Within MACE-MPA-0 (machine-learned potential), Cd5STeSe3 (Cm) is found to have a mean atomic volume of 24.2 A^3/atom.
Within PBEsol, Cu4Si2S4TeSe (Cm) is found to have a mean atomic volume of 18.9 A^3/atom.
CuPt4Ni3 (P4/mmm) (at 2.5 GPa) was studied in EAM (force field), where its mean atomic volume equals 12.5 A^3/atom.
Within HSE06, Si2CN4 (Aea2) (-1% strain applied along the [010] axis) is found to have a mean atomic volume of 13.2 A^3/atom.
Within LDA, rocksalt germanium(II) selenide is found to have a mean atomic volume of 21.0 A^3/atom. In experiments on GeSe (Pnma), the volume is 22.57 Å³/atom (diffraction).
Ta4Si2C5 (R-3m) was studied in PBEsol, where its mean atomic volume equals 11.2 A^3/atom.
Within r2SCAN+rVV10, Nd2LiCsSe4 (Cmcm) is found to have a mean atomic volume of 29.5 A^3/atom.
Within r²SCAN, ZrCo3 (R-3m) is found to have a mean atomic volume of 13.3 A^3/atom.
Ag3VO4 (C2/c) was studied in PBE0, where its mean atomic volume equals 15.3 A^3/atom. Experiment gives it a volume of 14.55 Å³/atom (153 K, diffraction).
Within r²SCAN, Hf3Fe2CuSn3 (P-62m) is found to have a mean atomic volume of 18.0 A^3/atom.
Ti3HfCN2 (P1) was studied in HSE06, where its mean atomic volume equals 11.5 A^3/atom.
C6H12Te2 (P-1) was studied in HSE06+D3, where its mean atomic volume equals 11.8 A^3/atom.
BeCdMg4S6 (P2/m) was studied in HSE06, where its mean atomic volume equals 17.5 A^3/atom.
PdNi3 (I4/mmm) was studied in MACE-MPA-0 (machine-learned potential), where its mean atomic volume equals 12.1 A^3/atom.
AgPtZrMg (F-43m) was studied in r²SCAN, where its mean atomic volume equals 18.0 A^3/atom.
Ga12PdLa4 (Im-3m) was studied in r²SCAN, where its mean atomic volume equals 20.7 A^3/atom.
Within r2SCAN+rVV10, CuCd2InSe4 (Cm) is found to have a mean atomic volume of 26.2 A^3/atom.
Pt2VSe4Te2 (C2/m) was studied in r2SCAN+rVV10, where its mean atomic volume equals 22.7 A^3/atom.
Sc3ZnGa3Ge2 (P-62m) was studied in AM05, where its mean atomic volume equals 17.2 A^3/atom.
C5H6Cl2GaN (P-1) was studied in r2SCAN+rVV10, where its mean atomic volume equals 12.6 A^3/atom. Experiment gives it a volume of 13.29 Å³/atom (143 K, diffraction).
Within OFR2, PbGe3 (P-4m2) is found to have a mean atomic volume of 26.5 A^3/atom.
Mn2AgSnTe4 (I-42m) was studied in PBEsol, where its mean atomic volume equals 31.2 A^3/atom.
Cd4P2I3 (Pbca) was studied in optB86b-vdW, where its mean atomic volume equals 28.9 A^3/atom. When it is measured, the volume is 28.83 Å³/atom (diffraction).
dithallium oxide (R-3m) was studied in rev-vdW-DF2, where its mean atomic volume equals 23.5 A^3/atom. Experimentally, Tl2O (R-3m) has a volume of 22.51 Å³/atom (diffraction).
strontium tetrahydroborate (Pbcn) was studied in r²SCAN, where its mean atomic volume equals 10.1 A^3/atom.
Cu10LaBa (Pmmm) was studied in r²SCAN, where its mean atomic volume equals 16.1 A^3/atom.
Within PET-OMAD-S (machine-learned potential), TiCuAl (Immm) is found to have a mean atomic volume of 14.2 A^3/atom.
Within PET-OMAD-S (machine-learned potential), GaNaS2 (I-42d) is found to have a mean atomic volume of 22.6 A^3/atom.
Within r2SCAN+rVV10, Rb5IBr4 (Immm) is found to have a mean atomic volume of 41.8 A^3/atom.
Within r2SCAN+U, AcNiLiF6 (P312) is found to have a mean atomic volume of 13.8 A^3/atom.
cupric telluride (C2/m) (nonmagnetic calculation) was studied in r²SCAN, where its mean atomic volume equals 24.3 A^3/atom. Experiment gives CuTe (Pmmn) a volume of 22.45 Å³/atom (diffraction).
WBaN3 (C2/m) was studied in PBEsol, where its mean atomic volume equals 16.6 A^3/atom.